Task: estimate the GGA-PBEsol result for a neutral vacant In site (10-fold site) in Pd11Au4In9 (space group #65) (calculated in a cell of 48 atoms).
Answer: near-Fermi-level density of states (DOS, window half-width ≈ 0.4 eV) 0.378 states/eV per atom

Task: estimate the LAK result for VMoP2 (space group #164).
Answer: near-Fermi-level density of states (DOS, window half-width ≈ 0.2 eV) 0.424 states/eV per atom and Fermi velocity averaged over the Fermi surface 4.005 10⁵ m/s

Q: What does r²SCAN give for Sr2AuZn4Ga3 (space group P-4m2)?
A: The DOS at EF is 0.48 per eV per atom.

Q: What does r2SCAN with spin–orbit coupling give for holes in β-molybdenum trioxide?
A: The thermoelectric power at 600 K and a carrier density of 1e+18 cm⁻³ is 818 μV/K, the thermoelectric power at 600 K and a carrier density of 1e+19 cm⁻³ is 619 μV/K, the thermoelectric power at 600 K and a carrier density of 1e+20 cm⁻³ is 421 μV/K and the thermoelectric power at 600 K and a carrier density of 1e+21 cm⁻³ is 222 μV/K.

Q: What does r2SCAN with HSE06 band edges give for a vacant S site in K2Ag4S3 (space group #12) (4i site at (0.03, 0, 0.78)) (remark: further charges may be stable)?
A: The zero-phonon energy for electron capture at a centre of charge +2 is 0.56 eV, the relaxation energy for electron capture in charge state +2 is 0.75 eV, the average phonon energy for electron capture in charge state +2 is 14 meV, the lower-bound Huang-Rhys factor for capture of an electron by the defect with charge +2 is 55.5 and the classical barrier for nonradiative electron capture in the +2 charge state is 0.01 eV.

Task: estimate the r²SCAN result for cubic BaTiO3 (space group Pm-3m).
Answer: E_f -3.40 eV per atom
As measured, BaTiO3 (P4mm) has a formation enthalpy of -1653 kJ/mol (298 K).

Q: What does r2SCAN with spin–orbit coupling give for TaMnFeAl (space group #216)?
A: The μ_orb of Ta (spins ∥ a) is -0.039 Bohr magnetons, the μ_orb of Fe (spins ∥ a) is 0.073 Bohr magnetons and the μ_orb of Al (spins ∥ a) is 0.003 Bohr magnetons.

Q: What does r²SCAN give for tetragonal zinc phosphide (at a pressure of 20 GPa)?
A: The cell volume per atom is 15.3 Å³/atom.
When Zn3P2 (P42/nmc) at ambient pressure is measured, the volume is 18.59 Å³/atom (diffraction).

Q: What does r2SCAN+rVV10 with HSE06 band edges give for Pm-3m RuAl(100) on R-3m CuFeO2(01-12) (remark: this method failed a lab check: a barrier's change between two metals on one substrate)?
A: The electron Schottky barrier is 0.783 eV and the hole Schottky barrier is 0.933 eV.

Q: What does SOGGA give for Nb2PdS4 (space group C2/m)?
A: The near-Fermi-level density of states (DOS, window half-width ≈ 0.2 eV) is 0.537 states/eV per atom.

Q: What does r²SCAN give for CaAl2Ge2 (space group P-3m1)?
A: The worst-axis ρ0λ is 485 ×10⁻¹⁶ Ω m².

Q: What does r2SCAN with spin–orbit coupling give for Na3Cu3P2 (space group R-3m)?
A: The energy separation of the spin-split valence bands is 0.00 meV, the k-linear spin-splitting coefficient of the valence band is 0.00 eV Å, the conduction-band spin splitting is 0.00 meV and the coefficient α of the linear-in-k spin splitting in the conduction band is 0.00 eV Å.

Q: What does MACE-MPA-0+D3(BJ) (machine-learned potential) give for C2H6Hg2O6S2 (space group #15) (at a pressure of 1.5 GPa)?
A: The lowest zone-center optical phonon frequency (negative if imaginary) is 29.63 cm^-1.

Q: What does HSE give for F on S's site in La4Bi2S9 (space group Pnma) (site 4c at 0.5 0.25 0.61)?
A: The transition level (−1/+1) above Ev is 1.26 eV and the transition level (−1/+1) below Ec is 0.45 eV.

Q: What does r²SCAN give for Mg3Ni2In4 (space group #12)?
A: The unscreened Drude plasma frequency ħω_p is 5.38 eV, the lowest unscreened intraband plasma energy over electric-field directions is 4.96 eV, the lowest plasmon frequency is 11.63 eV, the quasi-static Q_LSPR (−ε1/ε2) at 633 nm is 0.54, the percentage of solar radiation absorbed by an opaque slab is 30 % and the luminous transmittance T_lum for a 10 nm thin film is 18 %.

Task: estimate the GGA-PBEsol result for ordered Hf0.5Zr0.5B2 (space group #191) (superlattice with a 1 + 1 repeat).
Answer: cell volume per atom 9.9 Å³/atom

Task: estimate the r²SCAN result for Cu2InBSe4 (space group #82) (remark: no self-trapped carrier was found).
Answer: self-trapped hole (STH) binding energy 0.00 eV

Q: What does r²SCAN give for RbAcPd6O8 (space group #200)?
A: The real part of the dielectric function at 633 nm is 2.1 and the optical dielectric constant (imaginary part, 633 nm) is 7.5.

Task: estimate the r²SCAN result for RaPb3O4 (space group #190).
Answer: energy separation ΔE to the next valence band 0.00 eV

Task: estimate the r²SCAN result for Y6P5 (space group #12).
Answer: interstitial electron count per f.u. 0.33

Q: What does r²SCAN give for Ti6Co5 (space group Cmmm)?
A: The G-modulus is 69.4 GPa, the Young's modulus is 179 GPa, the transverse contraction ratio is 0.29, the D_calc is 6.26 g cm⁻³, the bulk modulus −V(∂P/∂V) is 141 GPa and the universal anisotropy is 0.18.

Task: estimate the BEEF-vdW result for Sc2NiZn (space group #123).
Answer: cell volume per atom 17.5 Å³/atom

Q: What does r2SCANh give for InSb2Se4Br (space group C2/m)?
A: The calculated smallest direct band-gap energy Eg,dir is 1.81 eV.
When InSb2Se4Br (C2/m) is measured, the band gap is 1.35 eV (UV-vis diffuse reflectance).

Task: estimate the r²SCAN result for Sr2Ir3InSn4 (space group #115).
Answer: principal EFG component Vzz at the Sr site 3.39 ×10²¹ V/m², quadrupole asymmetry parameter for strontium 0.35, Sr quadrupolar coupling magnitude 25.0 MHz, Sr NQR frequency ν_NQR (highest line) 4.12 MHz, principal EFG component Vzz at the In site -4.12 ×10²¹ V/m² and quadrupole asymmetry parameter for indium 0.00

Q: What does GGA-PBEsol give for Hf3Ir3GaGe2 (10-10) (space group #189) (16.9 Å thin film)?
A: The near-Fermi-level density of states (DOS, window half-width ≈ 0.2 eV) is 0.474 states/eV per atom.

Q: What does r2SCAN+rVV10 give for ordered InBr0.5Cl0.5 (space group #38)?
A: The energy cost of exfoliation per unit area (ΔE_exf) is 22.2 meV/Å^2, the exfoliation energy is 109 meV per atom, the electrostatic potential step across the monolayer is 0.09 eV and the vertical distance between the top and bottom atoms of a layer is 3.59 angstrom.

Task: estimate the r2SCAN+rVV10 result for CaY2Se4 (space group P2/m).
Answer: G-modulus 31.9 GPa, Young's modulus 78.0 GPa, transverse contraction ratio 0.22, D_calc 4.53 g cm⁻³, bulk modulus −V(∂P/∂V) 46.0 GPa and universal anisotropy 0.44
When CaY2Se4 (Yb3Se4 type) is measured, the density is 4.47 g/cm³ (X-ray).

Task: estimate the r2SCAN+U result for Ag2CuF4 (space group #65).
Answer: E_hull 54 meV per atom and D_calc 5.26 g cm⁻³

Task: estimate the Boltzmann equation in r2SCAN+rVV10 result for gallium(III) telluride (Ga2Te3) (space group #9).
Answer: coherence fraction κC/(κP + κC) at room temperature from r2SCAN BTE calculations 1.86 %, lattice thermal conductivity anisotropy ratio κ_max/κ_min at room temperature (BTE, r2SCAN) 1.44, smallest eigenvalue of the κL tensor at room temperature (r2SCAN-BTE) 2.60 W/mK, ⟨Γ/ω⟩ (phonon BTE, r2SCAN, 300 K) 1.07 % and average κ_lat (r2SCAN+vdW, 300 K) 3.24 W/mK
Experimentally, Ga2Te3 (sphalerite, F-43m) has a thermal conductivity of 1.4 W/(m K) (approximate).

Task: estimate the r²SCAN result for Ba2SrIn2O6 (space group #139) (T/K = 300).
Answer: phonon frequency below which 50% of the heat is carried 60 cm^-1 and phonon frequency below which 90% of the heat is carried 437 cm^-1

Q: What does r2SCAN+U+rVV10 give for thallium iron trichloride (TlFeCl3) (space group #12)?
A: The mh* (∥ b) is 24 mₑ and the hole mass mh at 28 degrees from [10−1] is 41 mₑ.

Task: estimate the r²SCAN result for BaB2S4 (space group #9) (T/K = 300).
Answer: percentage ratio of third-order to harmonic forces under classical thermal sampling 14, percent 4-phonon contribution to τ⁻¹ of heat-carrying phonons 14 and percentage contribution of tunneling to thermal conductivity 9